First-principles data

Zn4P6ON12 [I-43m], Li_Zn defect, assuming phase equilibrium with the bulk decomposition products by r2SCAN with HSE06 band edges → formation energy with Fermi level at valence band top (charge +1) 3.78 eV, formation energy with Fermi level at valence band top (charge 0) 2.86 eV, formation energy with Fermi level at valence band top (charge -1) 3.75 eV
CrFe4Rh5 [P4/mmm] by r2SCAN with spin–orbit coupling → spin magnetisation 1.84 T
Li3Mg2OsO6 [C2/m] by DFT-r2SCAN → energy above hull 3 meV/atom, cohesive energy 4.98 eV/atom, density 5.34 g/cm³, formation energy with spin-orbit coupling -2.202 eV/atom
fcc Ag(100) contact to cubic InSb(100) by r2SCAN+rVV10 with HSE06 band edges (remark: this method failed a lab check: a barrier's change between two metals on one substrate) → electron barrier 0.0209 eV, hole barrier 0.0679 eV; vs experiment: Ag on InSb: Schottky barrier for electrons = 0.18 eV
Mg2SeS [R-3m], F on Se's site, in the growth that favours it most by r2SCAN with HSE06 band edges → formation energy with Fermi level at valence band top (charge +1) -1.13 eV, formation energy with Fermi level at valence band top (charge 0) 1.74 eV, formation energy with Fermi level at valence band top (charge -1) 4.85 eV
LaMnFeCrN4 [P1] by DFT-r2SCAN → volume 12.2 Å³ per atom
C10H14N4O4S [Fdd2] by r2SCAN+rVV10 → elastic constant (C44) 9.1 GPa, elastic constant (C55) 9.2 GPa, elastic constant (C66) 7.5 GPa
VTc7 [P-6m2] by DFT-r2SCAN → formation energy 0.03 eV per atom
AlN, Mn migration by the interstitial mechanism, wurtzite, charge +2, unpaired electrons: 5 by CCSD(T) embedded in RPA+ (remark: r2SCAN's value in the smaller cell, where this and the later corrections are taken, differs from the larger cell's by 0.20 eV; The program warned of embedding_open_shell_cut; this method missed its lab check) → migration barrier (within the (0 0 1) plane) 1.37 eV
ZnGa4As4S [R3m], As_S defect, growth conditions most conducive to defect formation by r2SCAN with HSE06 band edges → formation energy with Fermi level at valence band top (charge 0) 0.23 eV, formation energy with Fermi level at valence band top (charge -1) 0.27 eV
SiO2 [P-3m1] by r2SCAN+D3(BJ) → volume 9.3 Å³ per atom; vs experiment: SiO2 (P3121): volume = 12.62 Å³/atom (diffraction)
KNbO3 [Amm2], at 2.5 GPa by DFT-PBEsol → volume 12.6 Å³ per atom; vs experiment: KNbO3 (Amm2) at ambient pressure: volume = 12.94 Å³/atom (diffraction)
HfSeH2 [R3m] by r2SCAN+SOC → volume 11.9 Å³ per atom
CsHoMnCl6 [P312] by r2SCAN+U+rVV10 (remark: 4f levels left out) → energy above hull 41 meV/atom, density 3.15 g/cm³, net moment without 4f moments 5 μB per formula unit
TiMoCN [I-4m2], at the lattice parameters of TiNbCN by vdW-DF3-opt1 → density of states within about 0.2 eV of the Fermi level 0.612 states/eV per atom
In3SbTe6 [P21/m] by HSE06+D3(BJ) → computed widest gap near the Fermi level 0.379 eV, computed gap between filled and empty levels 0.379 eV